Crystal, Space group, System, Functional, Remark, Average volume per atom [Å³/atom], lab value
CaRb2H2F2, I4/mmm, -, DFT-r2SCAN, -, 19.7, -
Ag8TeSe3, P1, -, DFT-PBEsol, -, 19.8, -
Pd2Pt, P-3m1, -, optB88-vdW, -, 15.4, -
ZnTeMoO6, P21212, -, r2SCAN+D3(BJ), -, 12.9, "volume = 13.16 Å³/atom (293 K, diffraction)"
Ni7Th2, R-3m, -, DFT-r2SCAN, -, 14.4, -
Ru3Ta2Hf, P4/mmm, -, MS1, -, 15.9, -
PtMgF6, Fm-3m, -, DFT-r2SCAN, -, 14.9, -
PdFe2Mn, P4/mmm, -, DFT-r2SCAN, -, 13.5, -
Al13Ag2, P-1, -, DFT-r2SCAN, -, 16.2, -
YV0.25Mn0.75O3, Pnma, randomly mixed alloy, r2SCAN+U, -, 11.3, -
Pd2LuBa3O9, P63/mmc, -, DFT-r2SCAN, -, 14.4, -
TaN, P63/mmc, -, DFT-r2SCAN, -, 10.7, TaN (P6/mmm): volume = 11.28 Å³/atom (diffraction)
NiMnTe2O8, P-3m1, -, DFT-HSE06, "doubtful: the run may have ended in a false, metastable or unconverged electronic or spin state", 13.2, -
Rb4B9S9, P-1, -, DFT-r2SCAN, -, 22.6, volume = 22.12 Å³/atom (diffraction)
AuRbF6, R-3m, -, DFT-r2SCAN, -, 16.5, -
Al2B4N5P, P3m1, -, rev-vdW-DF2, -, 11.6, -
Au3In, P63/mmc, -, DFT-r2SCAN, -, 18.4, Au3In (Pmmn): volume = 17.98 Å³/atom (diffraction)
Cs6OTe2, Fm-3m, -, SevenNet-l3i5 (machine-learned potential), -, 43.5, -
YSbO3, R3m, -, DFT (LDA), -, 16.8, -
Fe2HfSi2, Pbcm, -, DFT-r2SCAN, -, 13.2, -
Zn2Na4GeSi, Amm2, -, DFT-r2SCAN, -, 22.8, -
Pd8Ga, I4/mmm, -, DFT-r2SCAN, -, 14.9, -
C4H3N3, Pc, -, HSE06+D3(BJ), -, 10.9, "volume = 10.74 Å³/atom (158 K, diffraction)"
MgPbSSe, R3m, +2.4% uniaxial strain along [0001], PET-OMat-S (machine-learned potential), -, 24.1, -
AuPdZr2, Pmc21, -, DFT-r2SCAN, -, 19.7, -
Al5Sb3As2, Cm, (001)-plane biaxial strain: +0.75%, SevenNet-0 (machine-learned potential), -, 27.4, -
MgTi2O10P2, Fdd2, -, DFT-r2SCAN, -, 11.8, -
NbLi7O6, R3, -, DFT-r2SCAN, -, 9.1, -
TcBe8Hg30PbSe40, P1, -, r2SCAN+rVV10, -, 26.1, -
C4H6N6O3, C2/c, pressurized to 3 GPa, r2SCAN+D3(BJ)-ATM, -, 8.2, "C4H6N6O3 (C2/c) at ambient pressure: volume = 9.76 Å³/atom (100 K, diffraction)"
Al2NP, P3m1, pressurized to 2.5 GPa, vdW-DF3-opt1, -, 14.9, -
Bi5SrO9, P1, -, r2SCAN+rVV10, -, 17.0, -